DFT results

[GW (G0W0@PBE)] C (Fd-3m), -0.8% uniaxial strain along [001]: calculated minimum direct energy gap = 7.233 eV [measured: C (Fd-3m): smallest direct gap = 7.06 eV (extrapolated to 0 K, by spectroscopic ellipsometry, on type IIa diamond, or 7.14 eV by another analysis of the spectra)]
[PBE] LiF, film with its surfaces parallel to the (001) planes, ~10 Å thick, outermost Li replaced by Na: calculated minimum direct energy gap = 5.913 eV
[PBE+D3] zinc-blende InP (F-43m), -0.75% uniaxial strain along [001]: calculated minimum direct energy gap = 0.614 eV [measured: unstrained InP (F-43m): band gap = 1.34 eV (298 K)]
[HSE06@PBE] zinc-blende ZnSe, 1 GPa: calculated minimum direct energy gap = 2.443 eV [measured: ZnSe (zincblende, F-43m) at ambient pressure: band gap = 2.82 eV (direct)]